LaCeCu2O2Te2 (P4mm, tetragonal) by r²SCAN -> calculated band gap Eg 0.7 eV
Ca4CdTe5 (I4/mmm, tetragonal) by DD-RSH-CAM -> calculated band gap Eg 1.5 eV
AlIn2GaN4 (I-4) by HSE -> calculated band gap Eg 2.1 eV
Na2TlAg3Br6 (C2/m) by r2SCAN+rVV10 -> calculated band gap Eg 2.5 eV
K2W(O2)4 (R-3c, rhombohedral) by HSE -> calculated band gap Eg 4.3 eV
PtMoO4 (P21212, orthorhombic) by MS-PBEl -> calculated band gap Eg 0.0 eV
Ni3GaB (P63/mmc) by r²SCAN -> calculated band gap Eg 0.0 eV
C4H12AuN2O6 (C2/c, monoclinic), at the lattice parameters of C4H12CuN2O6 by HSE06+D3(BJ) (remark: doubtful: the cell isn't fully relaxed) -> calculated band gap Eg 0.0 eV
Pb4ScSb3O13 (R3m) by HSE -> calculated band gap Eg 2.4 eV
C8H8K2O8Zn (C2/c) by HSE -> calculated band gap Eg 6.5 eV
SrNi2(AsO4)2 (R-3) by HSE -> calculated band gap Eg 4.8 eV
Heusler TaCo2Al, -0.75% [110] uniaxial strain by TPSS -> calculated band gap Eg 0.0 eV
Na5SnP3 (P21/c, monoclinic) by HSE -> calculated band gap Eg 1.7 eV
V3Ta2TiC6 (P4mm, tetragonal) by OFR2 -> calculated band gap Eg 0.0 eV
Ca0.022Zn0.978Se (F-43m, cubic), random substitutional alloy by HSE -> calculated band gap Eg 2.4 eV
HfTaSe2Te2 (C2/m, monoclinic), nanosheet, 1-layer by r2SCAN+D3(BJ)-ATM -> calculated band gap Eg 0.0 eV
MgHg2Cl6 (C2/m, monoclinic) by HSE06+D3(BJ) -> calculated band gap Eg 3.6 eV
AgInS2 (AIS) (R-3m, rhombohedral), external pressure of 4 GPa by r²SCAN -> calculated band gap Eg 0.3 eV [experimental value: AgInS2 (chalcopyrite, I-42d) at ambient pressure: band gap 1.87 eV (direct)]
Rb2AgLuCl6 (Fm-3m, cubic) by HSE -> calculated band gap Eg 5.1 eV
V2MoO8 (Cmm2, orthorhombic) by HSE -> calculated band gap Eg 2.1 eV
C20H24BrNO3 (P1, triclinic) by HSE -> calculated band gap Eg 3.8 eV
AgCuF4 (I4/mcm) by HSE -> calculated band gap Eg 1.1 eV
Pa2SnS6 (C2/c, monoclinic) by HSE -> calculated band gap Eg 2.2 eV
ordered Cd2Ge0.5Si0.5O4 (P2/m, monoclinic), +1.6% biaxial strain parallel to (010) by PBE0-1/3 -> calculated band gap Eg 3.7 eV
Cs2ZrBr5Cl (I4mm, tetragonal) by HSE -> calculated band gap Eg 4.0 eV
Ge3Te4 (C2/m, monoclinic) by HSE -> calculated band gap Eg 0.0 eV
CuMo8 (I4/mmm, tetragonal), +1% [110] uniaxial strain by HSE -> calculated band gap Eg 0.0 eV
rock salt nickel monoxide by AM05 -> calculated band gap Eg 0.5 eV [experimental value: band gap 3.6 eV]
GaBi (I4/m), on the lattice of InBi by GGA-PBEsol -> calculated band gap Eg 0.0 eV
AgCNS (Cm, monoclinic) by r²SCAN -> calculated band gap Eg 2.6 eV [experimental value: AgCNS (C2/c): band gap 3.4 eV (powder, nanostructure, diffuse reflectance)]
Mn2Fe5AlB2 (P4/mbm, tetragonal) by r²SCAN -> calculated band gap Eg 0.0 eV
Y6Ni2S (P21/c, monoclinic) by r²SCAN -> calculated band gap Eg 0.0 eV